| crystal | symmetry | method | result | expt. |
|---|---|---|---|---|
| Li4TiOsO6 | C2 | r2SCAN shifted to the HSE06 gap | n∞ 2.25; clamped-ion dielectric permittivity ε(∞) 5.08; refractive index n (λ = 589 nm) 2.42; birefringence Δn at long wavelengths 0.342; optical birefringence at 589 nm 0.506; lowest photon energy with direct absorption coefficient α_dir ≥ 1 μm⁻¹ 2.31 eV | - |
| PoBr | C2/m | r2SCAN+rVV10 shifted to the HSE06 gap | n∞ 3.37; clamped-ion dielectric permittivity ε(∞) 11.3; refractive index n (λ = 589 nm) 4.46; birefringence Δn at long wavelengths 0.469; optical birefringence at 589 nm 1.009; lowest photon energy with direct absorption coefficient α_dir ≥ 1 μm⁻¹ 1.67 eV | - |
| PbLuCuSe3 | Cmcm | r2SCAN shifted to the HSE06 gap+SOC | n∞ 3.21; clamped-ion dielectric permittivity ε(∞) 10.3; refractive index n (λ = 589 nm) 4.16; birefringence Δn at long wavelengths 0.179; optical birefringence at 589 nm 0.173; lowest photon energy with direct absorption coefficient α_dir ≥ 1 μm⁻¹ 1.89 eV | - |
| Na2CaUSe4 | P2/m | r2SCAN+rVV10 shifted to the HSE06 gap | n∞ 2.22; clamped-ion dielectric permittivity ε(∞) 4.94; refractive index n (λ = 589 nm) 2.34; birefringence Δn at long wavelengths 0.161; optical birefringence at 589 nm 0.235; lowest photon energy with direct absorption coefficient α_dir ≥ 1 μm⁻¹ 2.69 eV | - |
| KMnCl3 | Pnma | r2SCAN+U shifted to the HSE06 gap | n∞ 1.72; clamped-ion dielectric permittivity ε(∞) 2.96; refractive index n (λ = 589 nm) 1.74; birefringence Δn at long wavelengths 0.015; optical birefringence at 589 nm 0.017; Abbe number 44 | - |
| CaLa2ThN4 | I4/mmm | r2SCAN shifted to the HSE06 gap+SOC | n∞ 2.69; clamped-ion dielectric permittivity ε(∞) 7.25; refractive index n (λ = 589 nm) 3.01; birefringence Δn at long wavelengths 0.030; optical birefringence at 589 nm 0.027; lowest photon energy with direct absorption coefficient α_dir ≥ 1 μm⁻¹ 1.62 eV | - |
| BeCdSn2As4 | I-4 | r2SCAN+rVV10 shifted to the HSE06 gap | n∞ 3.47; clamped-ion dielectric permittivity ε(∞) 12.1; refractive index n (λ = 589 nm) 4.18; birefringence Δn at long wavelengths 0.050; optical birefringence at 589 nm 0.149; lowest photon energy with direct absorption coefficient α_dir ≥ 1 μm⁻¹ 0.93 eV | - |
| CuC4N2H4Cl2 | C2/m | r2SCAN+rVV10 shifted to the HSE06 gap | n∞ 1.89; clamped-ion dielectric permittivity ε(∞) 3.59; refractive index n (λ = 589 nm) 1.95; birefringence Δn at long wavelengths 0.226; optical birefringence at 589 nm 0.254; Abbe number 19 | - |
| U2(PO4)3 | Cc | r2SCAN+U shifted to the HSE06 gap | n∞ 1.70; clamped-ion dielectric permittivity ε(∞) 2.87; refractive index n (λ = 589 nm) 1.66; birefringence Δn at long wavelengths 0.009; optical birefringence at 589 nm 0.080; lowest photon energy with direct absorption coefficient α_dir ≥ 1 μm⁻¹ 1.97 eV | - |
| Ba2PbUO6 | Fm-3m | r2SCAN shifted to the HSE06 gap | n∞ 2.17; clamped-ion dielectric permittivity ε(∞) 4.69; refractive index n (λ = 589 nm) 2.25; lowest photon energy with direct absorption coefficient α_dir ≥ 1 μm⁻¹ 3.53 eV; calculated blueshift of the absorption onset from the bandgap 0.96 eV; lowest photon energy with direct absorption coefficient α_dir ≥ 10 μm⁻¹ 4.33 eV | - |
| Cs2KPmCl6 | P2_1/c | r2SCAN+rVV10 shifted to the HSE06 gap | n∞ 1.63; clamped-ion dielectric permittivity ε(∞) 2.66; refractive index n (λ = 589 nm) 1.65; birefringence Δn at long wavelengths 0.004; optical birefringence at 589 nm 0.004; Abbe number 44 | - |
| Rb2TlNpBr6 | P21/c | r2SCAN+rVV10 shifted to the HSE06 gap | n∞ 1.76; clamped-ion dielectric permittivity ε(∞) 3.11; refractive index n (λ = 589 nm) 1.80; birefringence Δn at long wavelengths 0.032; optical birefringence at 589 nm 0.037; Abbe number 31 | - |
| Cs4PaU3S12 | Im-3m | r2SCAN+rVV10 shifted to the HSE06 gap | n∞ 2.78; clamped-ion dielectric permittivity ε(∞) 7.75; refractive index n (λ = 589 nm) 2.88; lowest photon energy with direct absorption coefficient α_dir ≥ 1 μm⁻¹ 1.60 eV; calculated blueshift of the absorption onset from the bandgap 0.00 eV; lowest photon energy with direct absorption coefficient α_dir ≥ 10 μm⁻¹ 1.70 eV | - |
| SrAs2O4 | C2/m | r2SCAN+rVV10 shifted to the HSE06 gap | n∞ 1.89; clamped-ion dielectric permittivity ε(∞) 3.57; refractive index n (λ = 589 nm) 1.94; birefringence Δn at long wavelengths 0.230; optical birefringence at 589 nm 0.264; Abbe number 27 | - |
| KInSb | C2/m | r2SCAN+rVV10 shifted to the HSE06 gap | n∞ 3.24; clamped-ion dielectric permittivity ε(∞) 10.5; refractive index n (λ = 589 nm) 3.98; birefringence Δn at long wavelengths 0.540; optical birefringence at 589 nm 1.116; lowest photon energy with direct absorption coefficient α_dir ≥ 1 μm⁻¹ 0.89 eV | - |
| Sr2Pb2GdCu3O8 | P4/mmm | r2SCAN shifted to the HSE06 gap | n∞ 2.43; clamped-ion dielectric permittivity ε(∞) 5.91; refractive index n (λ = 589 nm) 2.68; birefringence Δn at long wavelengths 0.165; optical birefringence at 589 nm 0.270; lowest photon energy with direct absorption coefficient α_dir ≥ 1 μm⁻¹ 2.27 eV | - |
| CuGaSnS4 | I-4 | r2SCAN shifted to the HSE06 gap | n∞ 2.58; clamped-ion dielectric permittivity ε(∞) 6.67; refractive index n (λ = 589 nm) 2.99; birefringence Δn at long wavelengths 0.079; optical birefringence at 589 nm 0.224; lowest photon energy with direct absorption coefficient α_dir ≥ 1 μm⁻¹ 2.12 eV | - |
| AsI3 | R-3 | r2SCAN+rVV10 shifted to the HSE06 gap | n∞ 2.80; clamped-ion dielectric permittivity ε(∞) 7.82; refractive index n (λ = 589 nm) 3.21; birefringence Δn at long wavelengths 0.129; optical birefringence at 589 nm 0.203; Abbe number 4.5 | refractive index 2.59 (D0_5 type, single crystal, in the basal plane), electronic permittivity 4.8 (in the basal plane) |
| Sr2InRhO5 | Cmc21 | r2SCAN shifted to the HSE06 gap | n∞ 2.15; clamped-ion dielectric permittivity ε(∞) 4.63; refractive index n (λ = 589 nm) 2.25; birefringence Δn at long wavelengths 0.181; optical birefringence at 589 nm 0.231; Abbe number 14 | - |
| NaCeOsH6 | F-43m | r2SCAN shifted to the HSE06 gap | n∞ 2.10; clamped-ion dielectric permittivity ε(∞) 4.41; refractive index n (λ = 589 nm) 2.16; Abbe number 25; lowest photon energy with direct absorption coefficient α_dir ≥ 1 μm⁻¹ 3.40 eV; calculated blueshift of the absorption onset from the bandgap 0.13 eV | - |
| AcRuO4Cl | C2/m | r2SCAN shifted to the HSE06 gap | n∞ 1.98; clamped-ion dielectric permittivity ε(∞) 3.92; refractive index n (λ = 589 nm) 2.08; birefringence Δn at long wavelengths 0.185; optical birefringence at 589 nm 0.233; lowest photon energy with direct absorption coefficient α_dir ≥ 1 μm⁻¹ 2.52 eV | - |
| Cs3NiCl7 | P4/mbm | r2SCAN+U+rVV10 shifted to the HSE06 gap | n∞ 2.02; clamped-ion dielectric permittivity ε(∞) 4.09; refractive index n (λ = 589 nm) 2.32; birefringence Δn at long wavelengths 0.070; optical birefringence at 589 nm 0.014; lowest photon energy with direct absorption coefficient α_dir ≥ 1 μm⁻¹ 1.85 eV | - |
| Li3Pm2SmS6 | C2/m | r2SCAN shifted to the HSE06 gap | n∞ 2.35; clamped-ion dielectric permittivity ε(∞) 5.52; refractive index n (λ = 589 nm) 2.48; birefringence Δn at long wavelengths 0.100; optical birefringence at 589 nm 0.119; Abbe number 13 | - |
| CuNiFe2Cr8S16 | R3m | r2SCAN shifted to the HSE06 gap | n∞ 3.76; clamped-ion dielectric permittivity ε(∞) 14.1; refractive index n (λ = 589 nm) 2.62; birefringence Δn at long wavelengths 0.135; optical birefringence at 589 nm 0.167; lowest photon energy with direct absorption coefficient α_dir ≥ 1 μm⁻¹ 1.03 eV | - |
| Rb3PaS4 | Cmmm | r2SCAN+rVV10 shifted to the HSE06 gap | n∞ 2.06; clamped-ion dielectric permittivity ε(∞) 4.26; refractive index n (λ = 589 nm) 2.18; birefringence Δn at long wavelengths 0.190; optical birefringence at 589 nm 0.234; Abbe number 11 | - |
| Rb2AgVSe4 | Fddd | r2SCAN+rVV10 shifted to the HSE06 gap | n∞ 2.38; clamped-ion dielectric permittivity ε(∞) 5.66; refractive index n (λ = 589 nm) 2.87; birefringence Δn at long wavelengths 0.142; optical birefringence at 589 nm 0.200; lowest photon energy with direct absorption coefficient α_dir ≥ 1 μm⁻¹ 2.13 eV | - |
| BaIn2CrF8 | P-1 | r2SCAN+U shifted to the HSE06 gap | n∞ 1.64; clamped-ion dielectric permittivity ε(∞) 2.68; refractive index n (λ = 589 nm) 1.67; birefringence Δn at long wavelengths 0.080; optical birefringence at 589 nm 0.095; Abbe number 31 | - |
| LiTl4I5 | R-3m | r2SCAN+rVV10 shifted to the HSE06 gap | n∞ 2.36; clamped-ion dielectric permittivity ε(∞) 5.57; refractive index n (λ = 589 nm) 2.54; birefringence Δn at long wavelengths 0.113; optical birefringence at 589 nm 0.148; lowest photon energy with direct absorption coefficient α_dir ≥ 1 μm⁻¹ 2.84 eV | - |
| CaB5O8(OH)·H2O | P21/c | r2SCAN+rVV10 shifted to the HSE06 gap | n∞ 1.56; clamped-ion dielectric permittivity ε(∞) 2.45; refractive index n (λ = 589 nm) 1.57; birefringence Δn at long wavelengths 0.059; optical birefringence at 589 nm 0.060; Abbe number 87 | - |
| Ba3YFe2O9 | P3m1 | r2SCAN+U shifted to the HSE06 gap | n∞ 2.64; clamped-ion dielectric permittivity ε(∞) 6.99; refractive index n (λ = 589 nm) 2.20; birefringence Δn at long wavelengths 0.068; optical birefringence at 589 nm 0.094; lowest photon energy with direct absorption coefficient α_dir ≥ 1 μm⁻¹ 1.38 eV | - |
| U2S3I2 | C2/m | r2SCAN+rVV10 shifted to the HSE06 gap | n∞ 3.05; clamped-ion dielectric permittivity ε(∞) 9.30; refractive index n (λ = 589 nm) 3.03; birefringence Δn at long wavelengths 0.528; optical birefringence at 589 nm 0.618; lowest photon energy with direct absorption coefficient α_dir ≥ 1 μm⁻¹ 1.47 eV | - |
| LiMnPaSe4 | Imma | r2SCAN+rVV10 shifted to the HSE06 gap | n∞ 2.65; clamped-ion dielectric permittivity ε(∞) 7.04; refractive index n (λ = 589 nm) 3.28; birefringence Δn at long wavelengths 0.161; optical birefringence at 589 nm 0.312; lowest photon energy with direct absorption coefficient α_dir ≥ 1 μm⁻¹ 1.96 eV | - |